alpha-La<sub>2</sub>WO<sub>6</sub> / r2SCAN / volume: 15.1 Å³/atom; vs experiment: volume 15.04 Å³/atom (298 K, diffraction)
rhombohedral La<sub>2</sub>SbTe (space group #166) / r2SCAN / volume: 34.8 Å³/atom
orthorhombic Ti<sub>8</sub>Co<sub>3</sub>Cu (space group #21) / PET-OMat-S (machine-learned potential) / volume: 14.9 Å³/atom
monoclinic Y<sub>2</sub>CuAgSe<sub>4</sub> (space group #6) / PBEsol / volume: 23.6 Å³/atom
monoclinic PbV<sub>4</sub>Se<sub>8</sub> (space group #12) / r2SCAN / volume: 24.3 Å³/atom
rhombohedral InAlS<sub>3</sub> (space group #161), ε<sub>biax</sub> = -1% in the (0001) plane / WC / volume: 19.0 Å³/atom
orthorhombic Ba<sub>4</sub>SiGeO<sub>8</sub> (space group #31), at 4 GPa / rigid-ion Morse (force field) / volume: 16.1 Å³/atom
tetragonal GaIn<sub>4</sub>As<sub>2</sub>Sb<sub>3</sub> (space group #119), uniaxial strain ε = +3% along [100] / MACE-MPA-0 (machine-learned potential) / volume: 32.5 Å³/atom
orthorhombic CsZnScTe<sub>2</sub>Se (space group #63) / r²SCAN+rVV10 / volume: 31.0 Å³/atom
monoclinic YCrF<sub>5</sub> (space group #14) / r²SCAN+U / volume: 17.1 Å³/atom
rhombohedral HfZrAuC (space group #160) / r2SCAN / volume: 16.7 Å³/atom
orthorhombic UTcC<sub>2</sub> (space group #62) / r2SCAN / volume: 12.3 Å³/atom
orthorhombic ScCoIr<sub>2</sub>B<sub>2</sub> (space group #66), ε<sub>biax</sub> = -1% in the (010) plane / PBEsol / volume: 11.7 Å³/atom
orthorhombic Li<sub>3</sub>GaGeO<sub>5</sub> (space group #33) / r2SCAN / volume: 10.6 Å³/atom
rhombohedral V<sub>2</sub>RhC (space group #160) / r2SCAN / volume: 11.4 Å³/atom
cubic Cu<sub>2</sub>IrGa (space group #216) / r2SCAN / volume: 12.9 Å³/atom
monoclinic Zn<sub>2</sub>Ge<sub>5</sub>N<sub>8</sub> (space group #11) / r2SCAN / volume: 11.7 Å³/atom
trigonal HgGe<sub>3</sub>Si<sub>4</sub>As<sub>2</sub> (space group #164) / r²SCAN+rVV10 / volume: 23.2 Å³/atom
LiNCO (space group R3m) / LDA / volume: 9.9 Å³/atom
orthorhombic YSO (space group #64) / PBEsol / volume: 16.1 Å³/atom
paratellurite (TeO<sub>2</sub>) / HSE06 / volume: 15.4 Å³/atom; vs experiment: volume 14.70 Å³/atom (diffraction)
cubic Ge<sub>3</sub>Sn<sub>5</sub> (space group #215) / PBEsol / volume: 30.1 Å³/atom
TiTa4Mo (space group C2/m), +1.5% uniaxial strain along [100] / r2SCAN / volume: 17.5 Å³/atom
tetragonal ZnCdSe<sub>2</sub> (space group #123) / WC / volume: 20.9 Å³/atom
tetragonal CdSn<sub>4</sub>S<sub>5</sub> (space group #139) / PET-MAD-S 1.6 (machine-learned potential) / volume: 24.8 Å³/atom
rhombohedral Be<sub>2</sub>(BO<sub>3</sub>)I (space group #167) / r2SCAN / volume: 14.6 Å³/atom
tetragonal Ti<sub>12</sub>Cu<sub>3</sub>Ni (space group #139), uniaxial strain ε = +2% along [110] / PBEsol / volume: 15.2 Å³/atom
orthorhombic YC<sub>2</sub> (space group #65) / r2SCAN (remark: doubtful: the cells may differ in a second way, such as a distortion that only some of them made, so their differences needn't come from the stated change) / volume: 11.0 Å³/atom; vs experiment: YC2 (I4/mmm): volume 13.95 Å³/atom (diffraction)
trigonal Pb<sub>3</sub>SrTa<sub>2</sub>Se<sub>9</sub> (space group #164) / r2SCAN / volume: 31.8 Å³/atom
CuGa8 (space group I4/mmm) / r2SCAN / volume: 16.7 Å³/atom
Ba2AuAl7 (space group P-4m2) / PBEsol / volume: 22.6 Å³/atom
rhombohedral LiSc<sub>2</sub>TaO<sub>6</sub> (space group #146) / PBEsol / volume: 11.4 Å³/atom